Ba3P2Se8 [R-3m] was studied in MN12-SX, where its theoretical smallest direct gap equals 1.675 eV. Within RPBE, the (001) surface of La5Sb2Te [P4/mmm] (remark: on the La side of (001), next to La) is found to have a barrier to splitting gaseous N2 in RPBE of 1.32 eV. Within r²SCAN shifted to the HSE06 gap, Li2EuSiO4 [P3121] is found to have a refractive index at 589 nm (across c) of 1.81 and a refractive index at 589 nm (along c) of 1.79. Zr5Sn3Se [P63/mcm] was studied in r²SCAN, where its field gradient Vzz (Sn) equals 12.1 ×10²¹ V/m², its field gradient's asymmetry (Sn) equals 0.52, its field gradient Vzz (Se) equals -6.85 ×10²¹ V/m² and its field gradient's asymmetry (Se) equals 0.00. Within r²SCAN+rVV10, FePS3 [C2/m] is found to have a bulk modulus of 37 GPa. Measurements on it find a bulk modulus of 61.1 GPa (low-pressure layered honeycomb phase, monoclinic, synchrotron powder XRD). Within r²SCAN, Mn3FeCo4 [P4/mmm] is found to have a shear modulus of 117 GPa and a Young's modulus of 295 GPa. Within r²SCAN+rVV10 shifted to the HSE06 gap, CsSnH [P2_1/m] is found to have a theoretical onset above band gap of 0.27 eV, an onset of direct absorption at 10 per μm of 1.61 eV and an efficiency of an ideal solar cell 0.5 μm thick by direct absorption of 23.8 %. Within LDA, wurtzite CdTe is found to have a lowest optical phonon at the zone centre (negative if imaginary) of 24.88 cm⁻¹. As replacing P (As_P) in IrPTe [Pbca] (substituted fraction x = 1/8) was studied in HSE06 (remark: doubtful: it includes the strain energy of another functional's geometry), where its substitution energy equals 0.27 eV. Nd2Be2SiO7 [P-421m] was studied in r²SCAN+rVV10, where its bulk modulus equals 170 GPa. Within r²SCAN + spin-orbit coupling, WO3 [Pnma] (remark: The undoped crystal's own electrons and holes change the coefficient by 10 μV/K or more up to 10¹⁹ per cm³ at 900 K, and the second set's often at heavier doping and lower temperature too. Those values hang on the gap, and on giving electrons and holes the same relaxation time. r2SCAN usually makes a gap too narrow. HSE06 gives these bands a gap of 1.95 eV) is found to have a undoped conductivity over relaxation time (a, 900 K) of 0.025 ×10¹⁸ per Ω m s, a undoped conductivity over relaxation time (b, 900 K) of 0.026 ×10¹⁸ per Ω m s and a undoped conductivity over relaxation time (c, 900 K) of 0.023 ×10¹⁸ per Ω m s. Within r²SCAN+rVV10, C16H12O2 [P21/c] (remark: doubtful) is found to have a mean electron effective mass of 4.28 m_e. ZrCo2Si2 [I4/mmm] was studied in r²SCAN, where its percent change of axes for 1 percent of volume (a) equals 0.34 and its percent change of axes for 1 percent of volume (c) equals 0.32. Within r²SCAN, the (0001) face of V2AlC MAX phase [P6_3/mmc] is found to have a surface energy of 2.50 J/m2. MgS2O7 [P-1] was studied in r²SCAN, where its electron Frohlich coupling equals 2.49, its electron polaron binding equals 188 meV, its electron polaron mass equals 1.0 m_e, its hole Frohlich coupling equals 11.8 and its mean longitudinal polar phonon equals 73 meV. Within r²SCAN + spin-orbit coupling, FePd2Ag [P4/mmm] is found to have an orbital moments (spins along c, Pd) of 0.030 μB and an orbital moments (spins along a, Pd) of 0.029 μB.